First-principles data

Calculations on the Cu 2p core level of Ca3CuRhO6 (C2/c) (reference: copper, in space group 225) with DFT-r2SCAN (remark: Divalent Cu's line probably comes out about 1.5 eV too low, so even the shift's sign may be wrong) yield a core-level shift excluding final-state screening of 0.03 eV.